Measured properties

- Cd5B3O9F (Cm, Z = 2, 293 K, diffraction): cell volume V (experimental) 437 Å³
- KIO4 (tetragonal, I41/a, 24 atoms per cell): cell volume V (experimental) 418 Å³
- V2Cu3O8 (P21/c, 26 atoms per cell, diffraction): cell volume V (experimental) 296 Å³
- GaPO4 (α-quartz structure, P3121, 18 atoms per cell, 373 K, diffraction): cell volume V (experimental) 229 Å³
- Gd2O3 (I213, 80 atoms per cell, diffraction): cell volume V (experimental) 1260 Å³
- N4H22CuC6O8 (P-1, Z = 1, 180 K, diffraction): cell volume V (experimental) 325 Å³
- Cr2CuO4 (I41/amd, 28 atoms per cell, powder, 199 K, neutron diffraction): cell volume V (experimental) 282 Å³
- UBi (Fm-3m, 8 atoms per cell, 300 K): cell volume V (experimental) 258 Å³
- C4H11O8N9 (P-1, Z = 2, 173 K, diffraction): cell volume V (experimental) 629 Å³
- Ba3B10Br2O17 (C2/c, 128 atoms per cell, 293 K, diffraction): cell volume V (experimental) 1700 Å³
- CoH10C6O6 (C2/c, Z = 4, 165 K, diffraction): cell volume V (experimental) 809 Å³
- Dy3Cu4Sn4 (Immm, Z = 2, powder diffraction): cell volume V (experimental) 448 Å³
- TiMn2 (MgZn2 type, P63/mmc, Z = 4, X-ray diffraction): cell volume V (experimental) 160 Å³
- Mg3Pr (BiF3 type, Fm-3m, 16 atoms per cell): cell volume V (experimental) 407 Å³
- Pd2As (β, Fe2P type (C22), P-62m, Z = 3): cell volume V (experimental) 137 Å³
- PrGa2 (AlB2 type, P6/mmm, Z = 1): cell volume V (experimental) 68 Å³
- AuZn (B2, Pm-3m, Z = 1): cell volume V (experimental) 31 Å³
- CsI (Pm-3m, Z = 1, traces of 0.01% Na, 0.05% Rb): cell volume V (experimental) 95 Å³
- Se (P3121, 3 atoms per cell, 286 K): cell volume V (experimental) 81 Å³
- NiIn2S4 (spinel, Fd-3m, 56 atoms per cell): cell volume V (experimental) 1160 Å³
- CsGe (P-43n, Z = 32, 296 K, diffraction): cell volume V (experimental) 2550 Å³
- CsReF6 (R-3, hexagonal axes, 24 atoms per cell, diffraction): cell volume V (experimental) 435 Å³
- Fe3Pt (Cu3Au type (L1_2), Pm-3m, 4 atoms per cell): cell volume V (experimental) 52 Å³
- Li2B4O7 (I41cd, 104 atoms per cell, 298 K, X-ray diffraction): cell volume V (experimental) 925 Å³